Q: What does r2SCAN+U+rVV10 give for I8 Mn2 Tl3 in C2/m?
A: The orbital-resolved DOS at EF for Tl 6s (eV⁻¹ per Tl atom) is 0.29, the orbital-resolved DOS at EF for Tl 6p (eV⁻¹ per Tl atom) is 0.010, the orbital-resolved DOS at EF for Mn 3d (eV⁻¹ per Mn atom) is 0.055 and the orbital-resolved DOS at EF for I 5p (eV⁻¹ per I atom) is 0.37.

Task: estimate the r2SCAN result for Ca1 F5 Pd1 in C2/c (remark: without LO-TO splitting).
Answer: highest phonon wavenumber at q = 0 (without LO–TO splitting) 597 cm-1

Task: estimate the r2SCAN+U result for O6 Sc3 Ti1 in P1̄.
Answer: V/N 12 Å³/atom

Task: estimate the PET-MAD-S 1.6 (machine-learned potential) result for Al2 In3 N4 Sb1 in R3m.
Answer: V/N 16 Å³/atom

Q: What does r2SCAN+rVV10 give for Ag2 Br2 Cl1 in C2/m?
A: The elastic stiffness constant C44 is 10.7 GPa, the elastic stiffness constant C55 is 11.3 GPa, the elastic stiffness constant C66 is 6.8 GPa, the elastic stiffness constant C15 is 3.6 GPa, the elastic stiffness constant C25 is 3.2 GPa and the elastic stiffness constant C35 is 11.5 GPa.

Q: What does r2SCAN give for Zr5W3 in P4/mmm?
A: The heat of formation is 0.2 eV atom⁻¹.

Task: estimate the r2SCAN result for As1 N1 O1 Pa2 in P3m1.
Answer: magnitude of ms(Pa) with SOC 0.18 Bohr magnetons

Task: estimate the r2SCAN+rVV10 with HSE06 band edges result for a Na atom occupying a Ba lattice site (NaBa) in barium hexachloroplatinate(IV) in C2/c (at the chemical potentials of the host's decomposition phases) (remark: further charges may be stable).
Answer: ΔEf(q = 0) with the Fermi energy at the VBM 1.61 eV and ΔEf(q = -1) with the Fermi energy at the VBM 2.67 eV

Task: estimate the r2SCAN result for Ba2 Ga1 Pd4 Sn1 in P3̄m1.
Answer: Drude plasma energy ħΩ_p 4.87 eV, vF,rms 6.61 ×10⁵ m/s, ρ0 × λ 14.8 ×10⁻¹⁶ Ω m², smallest principal plasma frequency 0.91 eV, highest plasma frequency ωp in any direction 5.92 eV and electrical resistivity times electron mean free path (ρ·λ) for transport along the best axis 10.1 ×10⁻¹⁶ Ω m²

Q: What does r2SCAN give for Ba2 O7 Sr1 Zr2 in I4/mmm?
A: The mn* parallel to the (001) plane is 0.38 m_0.

Task: estimate the r2SCAN result for Sc3PdCu2In3 in P-62m.
Answer: mean Bader charge on scandium atoms 1.54 e, mean Bader charge on palladium atoms -1.17 e, mean Bader charge on copper atoms -1.17 e and mean Bader charge on indium atoms -0.37 e

Task: estimate the r2SCAN+rVV10 with HSE06 band edges result for P41212 TeO2(101) on I-42d SiO2(101).
Answer: valence band offset Ev(TeO₂) − Ev(SiO₂) 2.32 eV and conduction band offset Ec(TeO₂) − Ec(SiO₂) -1.38 eV

Task: estimate the r2SCAN result for Ac1 Li2 N4 Re1 in Pmn2₁.
Answer: mean Bader charge on lithium atoms 0.88 e, mean Bader charge on actinium atoms 2.15 e, mean Bader charge on rhenium atoms 2.27 e and mean Bader charge on nitrogen atoms -1.54 e

Task: estimate the r2SCAN result for dicalcium silicide in P6₃/mmc.
Answer: lightness in the CIE L*a*b* color space 77, color coordinate a* -3, yellowness (b*) -1 and chroma (C*ab) 3

Q: What does r2SCAN+SOC give for holes in Ga1 In1 Se2 Te2 Zn1 in C2?
A: The Seebeck coefficient S at T = 300 K and doping concentration 1e+18 cm⁻³ is 388 μV/K, the Seebeck coefficient S at T = 300 K and doping concentration 1e+19 cm⁻³ is 207 μV/K, the Seebeck coefficient S at T = 300 K and doping concentration 1e+20 cm⁻³ is 85 μV/K and the Seebeck coefficient S at T = 300 K and doping concentration 1e+21 cm⁻³ is 52 μV/K.

Q: What does r2SCAN give for a neutral Ge monovacancy (VGe) in Ge1 Hf1 Te1 in P4/nmm (germanium chemical potential at its upper limit)?
A: The defect formation energy is 1.8 eV.

Task: estimate the r2SCAN+rVV10 result for Br2 Cl6 Ir1 in C2/c.
Answer: n-type DOS effective mass 12 m_0, 300 K effective density of conduction-band states NC 1e+21 cm^-3, splitting between the lowest CB and the next like-spin CB 0.05 eV, effective mass of a hole (m*h) 2.1 m_0, hole density-of-states effective mass 5.1 m_0 and valence-band effective DOS at 300 K 2.9e+20 cm^-3

Q: What does r2SCAN give for Fe3PdP2 in Pmc21?
A: The logarithmic volume derivative of the magnetic moment is 1.41 and the bulk modulus (K) is 180 GPa.

Q: What does r2SCAN give for Sc4 Zr5 in I4/mmm?
A: The NN Sc–Zr separation is 3.16 Å and the first-neighbor distance r(Zr–Zr) is 3.18 Å.

Q: What does SevenNet-l3i5 (machine-learned potential) give for monoclinic barium bismuth oxide in C2/m (-2% (001) biaxial strain)?
A: The V/N is 17 Å³/atom.
Measurements on unstrained BaBiO3 (C2/m) find a volume of 16.35 Å³/atom (diffraction).

Q: What does r2SCAN give for a neutral P monovacancy (VP) in O9 P2 Se2 in Cc (Wyckoff position 4a at (0.07, 0.19, 0.58), P-rich limit)?
A: The defect formation energy is 9.2 eV.

Task: estimate the r2SCAN+rVV10 shifted to the HSE06 gap result for C₂₀H₁₀F₈O₄ in P1̄.
Answer: absorption threshold for vertical transitions at α = 1 μm⁻¹ 3.43 eV, calculated optical absorption onset relative to Eg 0.14 eV, absorption threshold for vertical transitions at α = 10 μm⁻¹ 3.44 eV, direct absorption coefficient at 589 nm 0.00 per μm and η_max of an ideal 0.5 μm thick solar cell (direct transitions only) 1.5 %

Task: estimate the revTPSS result for Os1 Sc1 Si3 in Cmmm.
Answer: ρ 6.39 g cm⁻³ and DOS at the Fermi level 0.63 per eV per atom

Q: What does r2SCAN+U give for Ba1 Ca1 Mn2 O5 in P4/mmm?
A: The Ba RMS displacement per axis at 298 K is 0.073 Å, the Ca RMS displacement per axis at 298 K is 0.071 Å, the Mn RMS displacement per axis at 298 K is 0.057 Å and the O RMS displacement per axis at 298 K is 0.079 Å.

Task: estimate the PBEsol result for CaBePH in P3m1.
Answer: CBM effective mass 0.67 m_0

Q: What does r2SCAN+rVV10 give for Al2 Ba3 P4 in Pnma (temperature: 600 K)?
A: The Λ_median of heat-carrying phonons is 26 nm, the κ-weighted median phonon speed is 2.3 km/s and the median heat-carrier lifetime is 11 ps.

Task: estimate the r2SCAN+rVV10 result for Hf3 K2 Mn1 S8 in R3m.
Answer: total magnetic moment per atom 0.0 μB/atom

Q: What does r2SCAN give for MnIr5 in P2/m?
A: The maximum magnetic moment on an individual atom is 3.55 Bohr magnetons, the volume magnetization μ0M is 0.00 T, the magnitude of the spin polarization at the Fermi level is 0.00 % and the energy of the lowest non-ferromagnetic order relative to the ferromagnetic state is -148 meV per magnetic atom.

Task: estimate the r2SCAN+rVV10 result for Ni₃Se₂(101̄1) [R32] on a SnF₄(001) [I4/mmm] substrate.
Answer: shortest interatomic distance across the interface 2.07 Å and interface dipole barrier -2.33 eV

Q: What does r2SCAN+rVV10 give for Ba4InI2Br in P2/m?
A: The V/N is 43 Å³/atom.

Task: estimate the r2SCAN result for Ba3In9Sn2 in Immm.
Answer: electronic density of states at the Fermi level N(EF) 0.42 per eV per atom

Task: estimate the r2SCAN result for Ca2 Mn2 O2 S1 Se1 in Cm.
Answer: total magnetic moment per atom 0.0 μB/atom